Reported measurements

SrTaO2N (alloy, I4/mcm, Z = 4, diffraction) | measured | unit cell volume 261.9 Å³
NaSn2As2 (trigonal layered, SnAs bilayers, R-3m, hexagonal axes, 15 atoms per cell, hexagonal setting, powder XRD) | measured | unit cell volume 383.1 Å³
ThB12 (fcc, Fm-3m, 52 atoms per cell) | measured | unit cell volume 441.1 Å³
C15H12BrFN2O4 (P1, 35 atoms per cell, 100 K, diffraction) | measured | unit cell volume 368.4 Å³
Nb3Rh (A15, Pm-3n, Z = 2) | measured | unit cell volume 134.2 Å³
KCu4Se3 (P4/mmm, 8 atoms per cell) | measured | unit cell volume 156.9 Å³
H12C5NCl3 (P212121, 84 atoms per cell, 153 K, diffraction) | measured | unit cell volume 985.6 Å³
Na6ZnSn2 (C2/m, Z = 2, 293 K, diffraction) | measured | unit cell volume 508.7 Å³
CdMo6S8 (Chevrel phase, rhombohedral, R-3, 45 atoms per cell, hexagonal axes) | measured | unit cell volume 827.5 Å³
Lu2Zn17 (R-3m, hexagonal axes, Z = 3, diffraction structure determination) | measured | unit cell volume 903.3 Å³
ScCuSn (P63mc, Z = 2, powder and single-crystal XRD) | measured | unit cell volume 113.9 Å³
PbFeBO4 (Pnma, 28 atoms per cell, X-ray diffraction) | measured | unit cell volume 347 Å³
NaCuAsO4 (P21/c, 56 atoms per cell, 293 K, diffraction) | measured | unit cell volume 675.4 Å³
Co2TiAl (L2_1, Fm-3m, Z = 4) | measured | unit cell volume 200 Å³
MgSn4Ru (I4/mcm, 24 atoms per cell, diffraction) | measured | unit cell volume 509 Å³
LiH2N (I-4, Z = 8, diffraction) | measured | unit cell volume 260.1 Å³